double perovskite Sr₂LuRuO₆, transition: Néel by r²SCAN fit to orders => θ_CW (fit to energies of magnetic configurations) -241 K; vs experiment: Curie-Weiss temperature = -353 K